First-principles data

compound	space group	functional	remark	ΔE_f [eV atom⁻¹]	lab value
Pb2HgBr6	P-31m	optB86b-vdW	-	-0.72	-
K4Au2O	I4/mmm	DFT-r2SCAN	-	-0.66	-
Sc2Zr3S7 (scandium zirconium sulfide)	P-1, #2	DFT-PBEsol	-	-1.83	-
Al3BC3	P63/m, #176	DFT-r2SCAN	-	0.01	-
beta-cesium lead bromide	-	HSEsol	-	-1.40	-
Fe-Co-Pt compound Fe3Co5Pt2	P4/mmm, #123	DFT-PBEsol	doubtful: it includes the strain energy of another functional's geometry	-0.02	-
NaTl2ScF6 (sodium thallium scandium fluoride)	Fm-3m, #225	r2SCAN+rVV10	-	-3.14	-
Nd3ThN4 (neodymium thorium nitride)	Pm-3m, #221	r2SCAN+rVV10	-	-1.74	-
Be(OH)F	Pna21	DFT-r2SCAN	-	-2.48	-
TaMn2B4 (tantalum manganese boride)	Immm, #71	DFT-r2SCAN	-	-0.60	-
zinc-blende ZnTe	-	PET-OMAD-S (machine-learned potential)	-	-0.40	formation enthalpy = -28.1 kcal/mol (298 K)
Ba2MnI2F4	I4/mmm, #139	r2SCAN+rVV10	-	-2.95	-
hexagonal cadmium telluride	-	rSCAN	doubtful: it includes the strain energy of another functional's geometry	-0.55	CdTe (F-43m): formation enthalpy = -92.5 kJ/mol, or -0.479 eV/atom (single crystal, 298 K)
Y2IrIn8	P4/mmm	DFT-r2SCAN	-	-0.50	-
HoPd2In	Fm-3m	DFT-r2SCAN	-	-0.90	-
NaSrSb (sodium strontium antimonide)	P-62m, #189	DFT (LDA)	doubtful: it includes the strain energy of another functional's geometry	-0.89	-
RuPtPd2Si4	Pm	PET-OMat-S (machine-learned potential)	-	-0.60	-
Zr3C2	P-3m1	DFT-r2SCAN	-	-0.85	-
Sr3Mo4O13 (strontium molybdenum oxide)	I4/mmm, #139	DFT-r2SCAN	-	-2.54	-
lead bromochloride	Pmn21, #31	DFT-r2SCAN	-	-1.22	-
MgPd6BSb	F-43m, #216	DFT-r2SCAN	-	-0.46	-
NaBa2Lu5O10 (sodium barium lutetium oxide)	P21/c, #14	DFT-HSE06	-	-3.21	-
SnSe	I4mm	r2SCAN+rVV10	-	-0.44	SnSe (Pnma): formation enthalpy = -88.7 kJ/mol
osmium diselenide	P42/mnm, #136	PW91	-	0.01	OsSe2 (Pa-3): formation enthalpy = -136 kJ/mol (powder, 298 K, torsion effusion decomposition pressures)